Calculated properties

- a-Ti–Al–O (24.9 at.% Ti, 10.2 at.% Al and 65 at.% O): r2SCAN+rVV10 (remark: a learned potential made the glass; this method failed its lab check; its conductivities tend to be low) κ_AF at 100 K 0.530 W/m-K, κ_AF at 150 K 0.800 W/m-K, κ_AF at 200 K 1.00 W/m-K, κ_AF at 250 K 1.15 W/m-K, κ_AF at 400 K 1.39 W/m-K, κ_AF at 500 K 1.47 W/m-K
- SnIrV [F4̄3m]: DFT (r2SCAN) (remark: without LO-TO splitting) maximum zone-center phonon frequency (no LO-TO splitting) 204 cm⁻¹
- BiZn₂Au₂ [I4/mmm]: DFT (r2SCAN) calculated E_gap with SO coupling 0.00 eV
- NiBiLaBaO₆ [P1], at 300 K: r2SCAN+U heat-carrier mean free path (median) 42 nm, median speed of heat-carrying phonons 2.6 km s⁻¹, median relaxation time of heat-carrying phonons 13 ps
- Y₅Ge₂O₁₂ [C2/m], neutral oxygen-site vacancy, site 8j at 0.16 0.26 0.58, O-rich: DFT (r2SCAN) formation energy before relaxation 2.05 eV, change in total magnetic moment -2.2 μ_B
- Mg₃Cs₄H₁₀ [Cmce], substitutional lithium on the magnesium site, site 4a at 0 0 0, in equilibrium with the phases into which the crystal would decompose: r2SCAN with HSE06 band edges defect formation energy of the +1 charge state for E_F at the valence band edge -0.79 eV, defect formation energy of the -1 charge state for E_F at the valence band edge 3.51 eV
- Nb₃TaTi₂ [P1̄]: DFT (r2SCAN) N(E_F) including spin-orbit coupling 1.42 per eV per atom, SOC-corrected cohesive energy 5.94 eV per atom
- Ga₆Co₆Hf [Immm]: DFT (r2SCAN) volume per atom 13.3 Å^3/atom
- TiNb3S6 [P6322], (10-11) surface, ending in S over Nb, S, S, Nb, S, S, Nb, S and Ti and, on the other side, ending in S over Nb, S, S, Nb, S and Ti: DFT (r2SCAN) avg. surface energy γ_s 1.51 J/m2, azimuthally averaged mean surface stress (tensile > 0) 1.2 N/m
- PdRb₂O₂ [Immm]: DFT (r2SCAN) a-axis hole effective mass 0.93 mₑ, b-axis hole effective mass 2.5 mₑ
- Ag2MgSiTe4 [I-42m]: r2SCAN+rVV10 bulk modulus B_0 46 GPa
- Cu3Al [Pmmn], (100) surface: DFT (r2SCAN) surface energy γ 1.52 J/m2
- La11Ni4Sn6 [C2/m]: DFT (r2SCAN) worst-axis resistivity scaling figure of merit ρ_0 × λ 162 ×10⁻¹⁶ Ω m²
- zinc-blende InSb [F-43m], +1% uniaxial strain along [110]: DFT (PBEsol) volume per atom 34.8 Å^3/atom [expt.: unstrained InSb (F-43m): volume = 34.12 Å³/atom (diffraction)]
- PdMgF₆ [P3̄1c], at 600 K: DFT (r2SCAN) frequency at which the normalised accumulated lattice thermal conductivity reaches 50% 65 cm⁻¹, frequency at which the normalised accumulated lattice thermal conductivity reaches 90% 213 cm⁻¹
- Mg₃CaH₄P₄ [P2]: MACE-MPA-0 (machine-learned potential) (remark: doubtful: it relaxed to a cell whose proportions differ from the given one's by over 8%) frequency of the lowest Γ-point optical mode (negative values denote imaginary frequencies) 85.10 cm⁻¹